{"compound": "cubic Ag₇Sn(111) surface", "space_group": "Fm3̄m, #225", "method": "the study of adsorption in HSE06+D4 (starting from r2SCAN+rVV10's structures)", "adsorption energy of COOH by HSE06+D4 [eV]": -0.20, "adsorption energy of COOH less that of HCOO by HSE06+D4 [eV]": 0.83, "adsorption energy of HCOO by HSE06+D4 [eV]": -1.03}
{"compound": "monoclinic Au₄InSb", "space_group": "P2/c, #13", "method": "DFT-r2SCAN", "mean Bader basin volume (Au) [Å³]": 22.2, "mean Bader basin volume (In) [Å³]": 17.7, "mean Bader basin volume (Sb) [Å³]": 22.0}
{"compound": "triclinic C₁₆H₁₄O₄S", "space_group": "P1̄, #2", "method": "r2SCAN+rVV10", "electrons per atom (filled shells, C 2p)": 2.7, "band centre from the valence band top (filled shells, C 2p) [eV]": -4.61, "electrons per atom (filled shells, H 1s)": 0.7, "band centre from the valence band top (filled shells, H 1s) [eV]": -5.33, "electrons per atom (filled shells, O 2p)": 4.6, "band centre from the valence band top (filled shells, O 2p) [eV]": -3.91}
{"compound": "hexagonal Ba₄OBr₆", "space_group": "P6₃mc, #186", "method": "r2SCAN+rVV10", "mean on site force constant (Ba) [N/m]": 78, "mean on site force constant (O) [N/m]": 91, "mean on site force constant (Br) [N/m]": 42}
{"compound": "tetragonal HfGeO₄", "space_group": "I4₁/amd, #141", "method": "PBEsol+U", "volume [Å³ per atom]": 11.6, "measured": "HfGeO4 (I41/a): volume = 10.34 Å³/atom (diffraction)"}
{"compound": "orthorhombic Fe₂MnGa", "space_group": "Immm, #71", "method": "DFT-r2SCAN", "interband ε2 (3 eV)": 12, "interband ε2 (5 eV)": 6.8}
{"compound": "monoclinic AgAlSeS", "space_group": "Cc, #9", "system": "point defect Mg(Al), in the growth that favours it most", "method": "r2SCAN with HSE06 band edges", "formation energy with Fermi level in mid gap [eV]": 0.29}
{"compound": "monoclinic CaTa₂O(P₄O₁₃)(P₂O₇)", "space_group": "C2/m, #12", "system": "point defect La(Ca), in the growth that favours it most", "method": "r2SCAN with HSE06 band edges", "remark": "further charges may be stable", "formation energy with Fermi level at valence band top (charge +1) [eV]": -3.17}
{"compound": "trigonal BaSn₂(112̄2) surface", "space_group": "P3̄m1, #164", "method": "DFT-r2SCAN", "work function [eV]": 3.27}
{"compound": "orthorhombic Lu₂RuO₅", "space_group": "Pnma, #62", "method": "DFT-r2SCAN", "density [g/cm³]": 8.49, "energy above competing phases [meV/atom]": 175, "cohesive energy [eV/atom]": 6.34}
{"compound": "triclinic ScMoO₃", "space_group": "P1̄, #2", "method": "DFT-r2SCAN", "shear modulus [GPa]": 75, "Young's modulus [GPa]": 199}
{"compound": "hexagonal CrN", "space_group": "P6̄m2, #187", "system": "no spin", "method": "DFT-r2SCAN", "density [g/cm³]": 6.92, "cohesive energy [eV/atom]": 4.62, "states at Fermi level [per eV per atom]": 0.724, "measured": "CrN (NaCl type, Fm-3m): cohesive energy = 5.14 eV per atom; CrN (cubic, Fm-3m): density = 6.14 g/cm³ (theoretical)"}
{"compound": "inverse spinel NiAl₂O₄", "space_group": "Imma, #74", "method": "r2SCAN+U", "largest atomic moment [μB]": 1.67, "magnetisation [T]": 0.00, "lead of parallel spins over the best other order [meV per magnetic atom]": -7}
{"compound": "Ni2Ga2Al", "space_group": "P-3m1", "system": "+1% biaxial strain in the (0001) plane, other dimensions held", "method": "PET-OMAD-S (machine-learned potential)", "lowest optical phonon at the zone centre (negative if imaginary) [cm⁻¹]": 134.3}
{"compound": "orthorhombic BaAuIn₂Sn", "space_group": "Imm2, #44", "method": "DFT-r2SCAN", "mean Bader charge (Ba) [e]": 1.29, "mean Bader charge (Au) [e]": -1.12, "mean Bader charge (In) [e]": -0.03, "mean Bader charge (Sn) [e]": -0.11}
{"compound": "orthorhombic Cu₂MgSiS₄", "space_group": "Pmn2₁, #31", "system": "point defect Zn(Cu), in the growth that favours it most", "method": "r2SCAN with HSE06 band edges", "formation energy with Fermi level in mid gap [eV]": 1.27}
{"compound": "CaLaRh2In4", "space_group": "Amm2", "method": "DFT-r2SCAN", "nearest neighbours (La–Rh) [Å]": 2.69, "nearest neighbours (Rh–In) [Å]": 2.74, "nearest neighbours (Ca–Rh) [Å]": 2.82}
{"compound": "monoclinic Sr₄Sn₅Ge₂", "space_group": "P2/m, #10", "method": "DFT-r2SCAN", "unscreened plasma energy of free electrons [eV]": 3.24, "least unscreened plasma energy over polarisations [eV]": 3.02, "lowest plasmon [eV]": 11.90, "plasmonic quality −ε1/ε2 at 633 nm": 0.15, "sunlight absorbed by an opaque piece [%]": 46, "daylight through a 10 nm film [%]": 30}
{"compound": "C16H14O2S", "space_group": "P-1", "method": "r2SCAN+rVV10", "volume [Å³ per atom]": 9.6}
{"compound": "cubic La₃Cu₃Bi₄", "space_group": "I4̄3d, #220", "method": "r2SCAN+rVV10", "rms displacement along one axis at 0 K (La) [Å]": 0.036, "rms displacement along one axis at 0 K (Cu) [Å]": 0.048, "rms displacement along one axis at 0 K (Bi) [Å]": 0.032}
{"compound": "CsTlHgBr6", "space_group": "P312", "method": "r2SCAN+rVV10", "volume [Å³ per atom]": 39.5}
{"compound": "monoclinic Pd₃PtAg", "space_group": "C2/m, #12", "method": "DFT-r2SCAN", "resistivity times mean free path along worst axis [×10⁻¹⁶ Ω m²]": 17.3, "spin polarisation of current [%]": 28}
{"compound": "orthorhombic Pr₂Rh₂Cu", "space_group": "Cmce, #64", "method": "DFT-PBEsol", "remark": "4f moments left out", "net magnetic moment [μB per atom]": 0.00}
{"compound": "monoclinic Hf₂Mn₄Ga₃C₃", "space_group": "C2/c, #15", "method": "DFT-r2SCAN", "nearest neighbours (Mn–C) [Å]": 2.00, "nearest neighbours (Hf–C) [Å]": 2.24, "nearest neighbours (Ga–Ga) [Å]": 2.61}
{"compound": "orthorhombic NaBNH₅", "space_group": "Pbca, #61", "method": "r2SCAN+rVV10", "hole density of states mass [m_e]": 10, "effective density of valence states at 300 K [per cm³]": 8.3e+20, "distance to the next valence band [eV]": 0.00}
{"compound": "chalcopyrite AgInS₂", "system": "point defect In(Ag)", "method": "DFT-HSE06", "remark": "further charges may be stable", "transition level above valence band (+2/+1) [eV]": 1.43, "transition level below conduction band (+2/+1) [eV]": 0.10}
{"compound": "monoclinic Cu₂AlInBr₈", "space_group": "C2, #5", "system": "2 + 2 superlattice", "method": "DFT-PBEsol", "volume [Å³ per atom]": 29.9}
{"compound": "cubic ScPdAuAl", "space_group": "F4̄3m, #216", "method": "DFT-r2SCAN", "electrons per atom (filled shells, Sc 3d)": 1.9, "band centre from the Fermi level (filled shells, Sc 3d) [eV]": -2.79, "electrons per atom (filled shells, Pd 4d)": 9.4, "band centre from the Fermi level (filled shells, Pd 4d) [eV]": -3.43, "electrons per atom (filled shells, Au 5d)": 9.5, "band centre from the Fermi level (filled shells, Au 5d) [eV]": -5.59}
{"compound": "Mn2AlB2", "space_group": "P4/mbm", "method": "DFT-r2SCAN", "elastic constant (C11) [GPa]": 505, "elastic constant (C12) [GPa]": 142, "elastic constant (C13) [GPa]": 103, "elastic constant (C33) [GPa]": 481, "elastic constant (C44) [GPa]": 203, "elastic constant (C66) [GPa]": 189}
{"compound": "CaFeP4O12", "space_group": "C2/c", "method": "DFT-HSE06", "sizes of the largest moments within atomic spheres (Fe) [μB]": 3.47}
{"compound": "alpha-NbPt₃", "system": "point defect Pd(Pt) (site 2 of 2), 1 in 24", "method": "TM", "remark": "doubtful: it includes the strain energy of another functional's geometry", "substitution energy [eV]": 0.24}
{"compound": "monoclinic YP₅", "space_group": "P2₁/m, #11", "method": "DFT-r2SCAN", "strongest Raman line [cm-1]": 441, "strongest Raman line percent of area": 46, "strongest Raman line efficiency [×10⁻⁹ per cm per sr]": 8300, "total Raman efficiency [×10⁻⁹ per cm per sr]": 18000, "mean electronic permittivity": 11.35}